First-principles data

When Be2SnZn2Te5 (space group Imm2) is calculated with hybrid DFT (HSE06), the lattice constant a is 4.181 Å, the lattice constant b is 23.51 Å, the lattice constant c is 5.744 Å, the density is 5.325 g/cm³ and the mean distance to the nearest neighbour is 2.562 Å.
In experiments on Li2ZnSnSe4 (Pc), a = 6.685, b = 7.03 Å (single crystal, 296 K, single-crystal X-ray diffraction, on the paper's own axes). When Li2ZnSnSe4 (lithium zinc tin selenide) (space group Pc) is calculated with hybrid DFT (HSE06), the lattice constant a is 6.738 Å, the lattice constant b is 7.084 Å and the lattice constant c is 10.75 Å.
When BaAg2IrF8 (barium silver iridium fluoride) (space group P2/m) (+1.5% isotropic strain within the (100) plane) is calculated with DFT (r2SCAN), the lattice constant a is 4.352 Å, the lattice constant b is 7.805 Å, the lattice constant c is 5.569 Å, the density is 6.183 g/cm³, the mean distance to the nearest neighbour is 2.164 Å and the shortest distance from F to its first shell of neighbours is 1.946 Å.
When the Cu_Mg defect in Mg-Fe compound MgFe2 (space group Fd-3m) (1 in every 8 substituted) is calculated with DFT (PBEsol), the lattice constant a is 6.734 Å, the mean distance from the doped site to its 16 nearest neighbours is 2.794 Å and the change in volume per atom is -1.071 %.
We ran DFT (r2SCAN) on Ta3Os (space group Pm-3n) and found that its lattice constant a is 5.143 Å, its density is 17.89 g/cm³, its mean distance to the nearest neighbour is 2.648 Å, its shortest distance from Ta to its first shell of neighbours is 2.572 Å and its longest distance from Ta to its first shell of neighbours is 3.150 Å.
When the Ag-In-Sn compound AgInSn2 (space group Pmm2) is calculated with DFT (r2SCAN), the lattice constant a is 3.142 Å, the lattice constant b is 4.214 Å, the lattice constant c is 7.335 Å, the density is 7.867 g/cm³ and the mean distance to the nearest neighbour is 3.096 Å.
When Al substituting for Sn (3-fold site) in Sn2Ge2STe3 (space group R3m) (1 in 8) is calculated with DFT (r2SCAN), the lattice constant a is 4.235 Å, the lattice constant c is 43.37 Å, the mean distance from the doped site to its 3 nearest neighbours is 2.316 Å and the change in volume per atom is -2.221 %.
When the W-Ru-Ni compound WRuNi2 (space group I-4m2) is calculated with DFT (r2SCAN), the lattice constant a is 3.700 Å, the lattice constant c is 7.340 Å, the density is 13.30 g/cm³, the mean distance to the nearest neighbour is 2.606 Å and the shortest distance from W to another atom is 2.606 Å.
Experimentally, unstrained Ta2Mg4O9 (P-3c1) has a = 5.165, c = 14.046 Å (diffraction). When corundum-type Ta2Mg4O9 (+0.75% isotropic strain within the (0001) plane) is calculated with hybrid DFT (HSE06), the lattice constant a is 5.192 Å, the lattice constant c is 13.97 Å, the density is 6.143 g/cm³, the mean distance to the nearest neighbour is 1.971 Å, the shortest distance from Ta to its first shell of neighbours is 1.902 Å and the longest distance from Ta to its first shell of neighbours is 2.114 Å.
When Ca2GeP2 (space group Cmc21) is calculated with hybrid DFT (HSE06), the lattice constant a is 3.801 Å, the lattice constant b is 19.09 Å, the lattice constant c is 6.208 Å, the density is 3.166 g/cm³ and the mean distance to the nearest neighbour is 2.591 Å.
When MnNi (P4/mmm) is measured, a = 2.6, c = 3.55 Å (L1_0, small primitive tetragonal cell). We ran rVV10 on MnNi (space group P4/mmm) and found that its lattice constant a is 2.550 Å and its lattice constant c is 3.609 Å.
We ran DFT (r2SCAN) on Ta5Mo4 (space group I4/mmm) and found that its lattice constant a is 9.707 Å, its lattice constant c is 3.214 Å, its density is 14.13 g/cm³, its mean distance to the nearest neighbour is 2.757 Å and its shortest distance between two atoms is 2.745 Å.
When the Te_Se defect (next to 3 Mo) in Mo3WS4Se4 (space group Pmm2) (1 in every 8 substituted) is calculated with r²SCAN+rVV10, the lattice constant a is 3.249 Å, the lattice constant b is 12.97 Å, the lattice constant c is 5.621 Å, the mean distance from the doped site to its 3 nearest neighbours is 2.696 Å and the change in volume per atom is 1.846 %.
We ran DFT (r2SCAN) on the Nb-Ga compound NbGa (space group Cmcm) (-1.5% isotropic strain within the (010) plane) and found that its lattice constant a is 3.489 Å, its lattice constant b is 10.04 Å, its lattice constant c is 3.692 Å, its density is 8.356 g/cm³, its mean distance to the nearest neighbour is 2.531 Å and its shortest distance from Nb to its first shell of neighbours is 2.643 Å.
We ran DFT (r2SCAN) on the Sn_Ga defect (site 1 of 3) in La-Pt-In-Ga compound La2Pt3InGa4 (space group C222) (1 in every 12 substituted) and found that its lattice constant a is 6.191 Å, its lattice constant b is 6.185 Å, its lattice constant c is 10.74 Å, its mean distance from the doped site to its 4 nearest neighbours is 2.658 Å and its change in volume per atom is 1.281 %.
We ran DFT (r2SCAN) on the Rh-Ni-Ag-In compound RhNiAgIn3 (space group Amm2) (+1% isotropic strain within the (001) plane) and found that its lattice constant a is 3.227 Å, its lattice constant b is 4.658 Å, its lattice constant c is 13.78 Å, its density is 9.840 g/cm³, its mean distance to the nearest neighbour is 2.747 Å and its shortest distance from Ni to its first shell of neighbours is 2.666 Å.